{"compound": "La3Pd2Cu", "space_group": "P21/m", "method": "r2SCAN", "EFG V_zz (Cu) [×10²¹ V/m²]": -4.40, "EFG asymmetry (Cu)": 0.58, "magnitude of e²qQ/h at the Cu site [MHz]": 23.4, "highest pure quadrupole resonance frequency of copper [MHz]": 12.3}
{"compound": "monoclinic C8H20AuF6N4P", "space_group": "C2/m", "method": "r2SCAN+rVV10", "EFG V_zz (P) [×10²¹ V/m²]": -0.27, "EFG asymmetry (P)": 0.36}
{"compound": "orthorhombic Te (tellurium)", "space_group": "Pnnm", "method": "r2SCAN+rVV10", "EFG V_zz (Te) [×10²¹ V/m²]": -51.6, "EFG asymmetry (Te)": 0.35, "measured": "Te (P3121): field gradient asymmetry 0.64 (for Te, at 4.2 K, by Mössbauer spectroscopy, on a single crystal)"}
{"compound": "rhombohedral Sc8Ge3PTe4", "space_group": "R-3m", "method": "r2SCAN", "EFG V_zz (Ge) [×10²¹ V/m²]": 0.60, "EFG asymmetry (Ge)": 0.32, "magnitude of e²qQ/h at the Ge site [MHz]": 2.84, "highest pure quadrupole resonance frequency of germanium [MHz]": 0.470, "EFG V_zz (P) [×10²¹ V/m²]": 0.10, "EFG asymmetry (P)": 0.00}
{"compound": "orthorhombic Mn-Pd-Au compound Mn2Pd7Au3", "space_group": "Fmmm", "method": "r2SCAN", "EFG V_zz (Mn) [×10²¹ V/m²]": -0.69, "EFG asymmetry (Mn)": 0.15, "magnitude of e²qQ/h at the Mn site [MHz]": 5.50, "highest pure quadrupole resonance frequency of manganese [MHz]": 1.64}
{"compound": "monoclinic FeIBr5", "space_group": "C2/c", "method": "r2SCAN+U+rVV10", "EFG V_zz (Fe) [×10²¹ V/m²]": 7.11, "EFG asymmetry (Fe)": 0.52, "EFG V_zz (I) [×10²¹ V/m²]": -122, "EFG asymmetry (I)": 0.88, "magnitude of e²qQ/h at the I site [MHz]": 2037, "highest pure quadrupole resonance frequency of iodine [MHz]": 550}
{"compound": "monoclinic Sc6Ge2SiTe3", "space_group": "C2/m", "method": "r2SCAN", "EFG V_zz (Si) [×10²¹ V/m²]": -0.11, "EFG asymmetry (Si)": 0.97}
{"compound": "tetragonal hafnium zirconium titanium nitride (Hf2ZrTiN)", "space_group": "P4/mmm", "method": "r2SCAN", "EFG V_zz (Hf) [×10²¹ V/m²]": -31.0, "EFG asymmetry (Hf)": 0.07, "magnitude of e²qQ/h at the Hf site [MHz]": 2529, "highest pure quadrupole resonance frequency of hafnium [MHz]": 542, "EFG V_zz (Zr) [×10²¹ V/m²]": -11.7, "EFG asymmetry (Zr)": 0.00}
{"compound": "monoclinic NiNb2Se4S2", "space_group": "C2/m", "method": "r2SCAN+rVV10", "EFG V_zz (Ni) [×10²¹ V/m²]": -8.78, "EFG asymmetry (Ni)": 0.14, "magnitude of e²qQ/h at the Ni site [MHz]": 34.4, "highest pure quadrupole resonance frequency of nickel [MHz]": 17.3, "EFG V_zz (Nb) [×10²¹ V/m²]": 4.28, "EFG asymmetry (Nb)": 0.57}
{"compound": "orthorhombic La-Ni-Pd compound LaNi4Pd", "space_group": "Cmmm", "method": "r2SCAN", "EFG V_zz (La) [×10²¹ V/m²]": 8.26, "EFG asymmetry (La)": 0.04, "magnitude of e²qQ/h at the La site [MHz]": 41.2, "highest pure quadrupole resonance frequency of lanthanum [MHz]": 8.82, "EFG V_zz (Pd) [×10²¹ V/m²]": -13.0, "EFG asymmetry (Pd)": 0.66}
{"compound": "monoclinic Mg2Si2AsP3", "space_group": "C2", "method": "r2SCAN", "EFG V_zz (Mg) [×10²¹ V/m²]": 1.32, "EFG asymmetry (Mg)": 0.12, "magnitude of e²qQ/h at the Mg site [MHz]": 6.36, "highest pure quadrupole resonance frequency of magnesium [MHz]": 1.90, "EFG V_zz (Si) [×10²¹ V/m²]": 0.40, "EFG asymmetry (Si)": 0.22}
{"compound": "monoclinic rhodium vanadium sulfide (RhV2S4)", "space_group": "C2/m", "method": "r2SCAN", "EFG V_zz (Rh) [×10²¹ V/m²]": 4.24, "EFG asymmetry (Rh)": 0.61, "EFG V_zz (V) [×10²¹ V/m²]": 2.12, "EFG asymmetry (V)": 0.55, "magnitude of e²qQ/h at the V site [MHz]": 2.67, "highest pure quadrupole resonance frequency of vanadium [MHz]": 0.553}
{"compound": "orthorhombic Ni-Ir-Sn compound NiIrSn2", "space_group": "Pmma", "method": "r2SCAN", "EFG V_zz (Ni) [×10²¹ V/m²]": -2.54, "EFG asymmetry (Ni)": 0.08, "magnitude of e²qQ/h at the Ni site [MHz]": 9.94, "highest pure quadrupole resonance frequency of nickel [MHz]": 4.97}
{"compound": "CaLaGa3OS6", "space_group": "P21", "method": "r2SCAN", "EFG V_zz (Ca) [×10²¹ V/m²]": 1.45, "EFG asymmetry (Ca)": 0.14, "magnitude of e²qQ/h at the Ca site [MHz]": 1.43, "highest pure quadrupole resonance frequency of calcium [MHz]": 0.306, "EFG V_zz (La) [×10²¹ V/m²]": 8.20, "EFG asymmetry (La)": 0.95}
{"compound": "orthorhombic barium platinum sulfide (Ba3PtS2)", "space_group": "Immm", "method": "r2SCAN+rVV10", "EFG V_zz (S) [×10²¹ V/m²]": -0.27, "EFG asymmetry (S)": 0.82, "magnitude of e²qQ/h at the S site [MHz]": 0.451, "highest pure quadrupole resonance frequency of sulfur [MHz]": 0.249}
{"compound": "Au7GaBi2", "space_group": "P-4m2", "method": "r2SCAN", "EFG V_zz (Ga) [×10²¹ V/m²]": 2.98, "EFG asymmetry (Ga)": 0.00, "magnitude of e²qQ/h at the Ga site [MHz]": 12.3, "highest pure quadrupole resonance frequency of gallium [MHz]": 6.16, "EFG V_zz (Bi) [×10²¹ V/m²]": -14.2, "EFG asymmetry (Bi)": 0.24}